First-principles data

ordered SnTe0.5Se1.5 (P-3m1, no. 164) / r2SCAN+rVV10 / computed minimum direct band gap: 0.50 eV
HfZrTiSe6 (R3), sheet, 2 layers / PBE+D3(BJ) / cleavage energy: 0.49 J m-2
C15 Mo2Zr / GGA-PBE / ρ: 8.52 g/cm3 / energy relative to competing phases: -124 meV per atom / E_coh per atom: 6.41 eV per atom / N(E_F): 0.54 per eV per atom; vs experiment: density = 8605 kg/m³, or 8.605 g/cm³ (C15 Laves, polycrystal, X-ray density)
Ir2LaSi2 (P4/nmm, no. 129) / GGA-PBE / ρ: 10.81 g/cm3 / energy relative to competing phases: 14 meV per atom / E_coh per atom: 6.63 eV per atom / N(E_F): 0.59 per eV per atom
AgTi2 (I4/mmm, no. 139), +1.5% biaxial strain in the (001) plane / GGA-PBEsol / out-of-plane strain normal to (001): -2.265 %
BeZnSeTe (R3m), +2% uniaxial strain along [0001] / GGA-PBEsol / volume: 22.4 Å^3/atom
Cl2CsCu (I4/mcm, no. 140) / HSE06 / computed minimum direct band gap: 4.67 eV
BiSbTe3 (R3m) / r2SCAN+rVV10 / static dielectric constant κ: 105.2
osbornite (NTi) / GGA-PBEsol / electronic DOS in a window of about ±0.2 eV centered on the Fermi energy: 0.404 states/eV per atom / average band velocity magnitude at E_F: 7.307 10⁵ m/s / direction-averaged Drude plasma frequency: 7.927 eV / directionally averaged resistivity–mean free path product: 5.929 10⁻¹⁶ Ω m²; vs experiment: plasma energy = 7 eV
CaI6LaNa (P312, no. 149) / PET-OMat-S+D3(BJ) (machine-learned potential) / volume: 40.7 Å^3/atom
rock-salt CTh / PBEsol, at 300 K with vibrations / atomic volume at 300 K with phonon contributions (PBEsol): 18.69 Å^3/atom
La2YCl9 (P63) / r²SCAN / ρ: 3.03 g/cm3 / energy relative to competing phases: 79 meV per atom / E_coh per atom: 4.63 eV per atom
Sb2Ta (I4/mcm, no. 140) / LDA / electronic DOS in a window of about ±0.2 eV centered on the Fermi energy: 0.604 states/eV per atom
BrClCsISn (Pmmm, no. 47), 3 + 3 superlattice / r²SCAN (remark: doubtful: the k-mesh, or the interpolation on it, may be too coarse) / ρ: 4.018 g/cm3 / average nearest-neighbor distance: 3.137 Å / lattice parameter c: 17.83 Å / mean I–neighbor distance (2 nearest neighbors): 3.051 Å / mean Cl–neighbor distance (2 nearest neighbors): 2.860 Å
WMoGe (R3m) / r²SCAN / lowest zone-center optical phonon frequency (negative if imaginary): 93.31 1/cm / basal-plane resistivity due to electron-phonon scattering at 300 K: 56.58 μΩ·cm / phonon-limited resistivity along the c axis at 300 K: 86.79 μΩ·cm / λ: 0.950 / electron mean free path at 300 K: 2.571 nm
delafossite CuO2Sc (R-3m, no. 166) / rigid-ion Morse (force field) / volume: 12.7 Å^3/atom; vs experiment: volume = 12.75 Å³/atom (diffraction)
CdMnO4V (Imma, no. 74) / r2SCAN+U / ρ: 5.53 g/cm3 / energy relative to competing phases: 19 meV per atom
CuLiMnTe2 (Fdd2, no. 43) / r²SCAN / ρ: 5.25 g/cm3 / E_coh per atom: 3.20 eV per atom
CdO4Sn3 (Amm2, no. 38), ultrathin sheet, 1 layer / PBE+D3(BJ) / cleavage energy: 0.56 J m-2
CaSTe4 (Cmcm, no. 63) / GGA-PBEsol / E_form: -0.34 eV per atom
L12 Ag3In, -1.5% biaxial strain in the (001) plane, other dimensions held / PBEsol+D3(BJ) / average band velocity magnitude at E_F: 12.76 10⁵ m/s / direction-averaged in-plane stress σ_ip (positive for tension): -4.155 GPa
rhombohedral AlLaO3 (R-3c, no. 167), pH: 7 / a Pourbaix diagram (r2SCAN, with tabulated energies of ions and oxides) / Pourbaix decomposition energy at pH 7 and 1.23 V: 0.10 eV per atom / proportion of atoms other than O and H forming aqueous or gaseous species at 1.23 V and pH 7: 50 %
BiF5Hg2 (Pmc2_1, no. 26) / r2SCAN, of the electrons alone, at long wavelengths / refr. index: 1.865 / double refraction: 0.331
AuCl7Ta (P1, no. 1) / r2SCAN+D4 / ρ: 4.15 g/cm3 / energy relative to competing phases: 19 meV per atom
Mg12Ni2Sn3 (I4/mmm, no. 139) / r²SCAN / net magnetic moment μ: 0.00 μB per atom
Cu2RhPt (I4/mmm), on the lattice of Ru2RhPt / WC+SOC / electronic DOS in a window of about ±0.2 eV centered on the Fermi energy: 1.408 states/eV per atom / average band velocity magnitude at E_F: 2.498 10⁵ m/s
zincite (OZn) / HSE06 / computed minimum direct band gap: 2.51 eV / ρ: 5.66 g/cm3 / energy relative to competing phases: -961 meV per atom; vs experiment: band gap = 3.2 eV (bulk), density = 5.61 g/cm³ (theoretical density)
AgO4PZn (I-4, no. 82) / r²SCAN / static dielectric constant κ: 7.1
Ti5Sb3 (P63/mcm) / GGA-PBE / maximum atomic magnetic moment μ_max: 0.28 Bohr magnetons / magnetization: 0.09 T / magnitude of the spin polarization at the Fermi level: 20 % / ferromagnetic stabilization energy relative to the lowest competing magnetic order: 2 meV per magnetic atom
Li2(OH)2·H2O (Ama2, no. 40) / r2SCAN+rVV10 / net magnetic moment μ: 0.00 μB per atom
CrNa4PtSe4 (P2_1, no. 4) / GGA-PBE / maximum atomic magnetic moment μ_max: 3.34 Bohr magnetons / magnetization: 0.00 T / ferromagnetic stabilization energy relative to the lowest competing magnetic order: -15 meV per magnetic atom
ordered Sc0.75Al0.25N (R-3m, no. 166) / GGA-PBEsol / lowest zone-center optical phonon frequency (negative if imaginary): 150.9 1/cm / mean phonon thermal conductivity κ_ph at a temperature of 300 K: 21.05 W m-1 K-1 / κ_ph(300 K) perpendicular to the c axis: 21.98 W m-1 K-1 / c-axis κ_lat at 300 K: 19.19 W m-1 K-1 / average κ_L at 300 K (isotopically pure): 21.06 W m-1 K-1